When LiScSiO4 (olivine, Pnma, 28 atoms per cell, single crystal, Pbnm setting, single-crystal XRD) is measured, the cell volume V is 300.7 Å³. Researchers measured MnNiSb (F-43m, 12 atoms per cell, 295 K, powder X-ray diffraction) and found that its cell volume V is 210.1 Å³. When Al2SiO5 (P-1, Z = 4, diffraction) is measured, the cell volume V is 292.3 Å³. Researchers measured BaGeP2O8 (C2/m, 24 atoms per cell, 293 K, diffraction) and found that its cell volume V is 310.8 Å³. When B13O2 (B4C type, rhombohedral, R-3m, Z = 3, hexagonal axes; originally described as B7O) is measured, the cell volume V is 307.4 Å³. When Te2Pb3Br2O6 (C2/m, 52 atoms per cell, 296 K, diffraction) is measured, the cell volume V is 1031 Å³. When NpP (NaCl type, Fm-3m, Z = 4) is measured, the cell volume V is 176.6 Å³. When C8H6N4S (P-1, 38 atoms per cell, 153 K, diffraction) is measured, the cell volume V is 407.4 Å³. Researchers measured NiCr2O4 (spinel, Fd-3m, Z = 8) and found that its cell volume V is 575.1 Å³. Researchers measured HoAlGe (Cmcm, 12 atoms per cell, 295 K, powder X-ray diffraction) and found that its cell volume V is 237.9 Å³. When CsMnPO3F3 (C2221, 72 atoms per cell, 293 K, diffraction) is measured, the cell volume V is 1140 Å³. Researchers measured LaNi9Si4 (tetragonal ordered variant of NaZn13 type, I4/mcm, 56 atoms per cell, x-ray diffraction) and found that its cell volume V is 707.8 Å³. Researchers measured ZnLiN (C1_b, F-43m, Z = 4, ordered) and found that its cell volume V is 116 Å³. Researchers measured ReH16C6N4Cl6O4 (P-1, 37 atoms per cell, 100 K, diffraction) and found that its cell volume V is 433.8 Å³. When C14H13N2S2 (P-1, 62 atoms per cell, 133 K, diffraction) is measured, the cell volume V is 654.1 Å³. When Na3V(PO3)3N (cubic, P213, 68 atoms per cell) is measured, the cell volume V is 842.6 Å³. When SrZrO3 (orthorhombic perovskite, Pnma, Z = 4, 295 K, Pbnm setting, powder XRD) is measured, the cell volume V is 276.7 Å³. When NiS2 (pyrite, Pa-3, 12 atoms per cell) is measured, the cell volume V is 182.9 Å³. When Au9In4 (high-temperature form, Cu9Al4 type, P-43m, 52 atoms per cell, X-ray powder diffraction) is measured, the cell volume V is 953.6 Å³. When PH7CNO3 (P21/c, 52 atoms per cell, 293 K, diffraction) is measured, the cell volume V is 474.5 Å³. When V2O3 (cubic bixbyite, Ia-3, 80 atoms per cell, 298 K, X-ray powder diffraction) is measured, the cell volume V is 828.9 Å³. Researchers measured Ag6Te4W3O20 (C2/c, 132 atoms per cell, 293 K, diffraction) and found that its cell volume V is 1903 Å³. Researchers measured Ca4PtO6 (K4CdCl6 type, R-3c, hexagonal axes, 66 atoms per cell) and found that its cell volume V is 849.5 Å³. When Fe2N (P-31m, Z = 3, diffraction) is measured, the cell volume V is 87.72 Å³. When Ag2SO4 (Fddd, 56 atoms per cell, diffraction) is measured, the cell volume V is 750.6 Å³. Researchers measured Tb2S3 (Pnma, Z = 4, 295 K, powder X-ray diffraction) and found that its cell volume V is 433 Å³. When ZrPt8 (I4/mmm, 18 atoms per cell, polycrystal, X-ray diffraction at room temperature) is measured, the cell volume V is 279.9 Å³. Researchers measured YCo5 (P6/mmm, 6 atoms per cell) and found that its cell volume V is 83.35 Å³. When LiCu2Ga (full Heusler, Cu2MnAl-type, Fm-3m, Z = 4, powder X-ray diffraction) is measured, the cell volume V is 201.4 Å³. When KBa4Bi3O (I4/mcm, Z = 4, 293 K, diffraction) is measured, the cell volume V is 1340 Å³. Researchers measured Ca (γ (bcc), Im-3m, 2 atoms per cell, above 464 C) and found that its cell volume V is 89.73 Å³. When UNi5 (F-43m, 24 atoms per cell, single crystal, single-crystal diffraction) is measured, the cell volume V is 313.8 Å³.